Laboratory data

[experimental] Mn3P3PbO12 (Imma, Z = 4, 296 K, diffraction): unit-cell volume = 949.5 Å³, or 12.49 Å³ per atom
[experimental] Nb5Ge3 (tetragonal, I4/mcm, 32 atoms per cell, X-ray diffraction): unit-cell volume = 530.6 Å³, or 16.58 Å³ per atom
[experimental] DyAgGe (hexagonal AlNiZr-type (ordered Fe2P), P-62m, 9 atoms per cell, 300 K, powder X-ray diffraction): unit-cell volume = 182.8 Å³, or 20.32 Å³ per atom
[experimental] LuOBr (P4/nmm, 6 atoms per cell): unit-cell volume = 118.4 Å³, or 19.73 Å³ per atom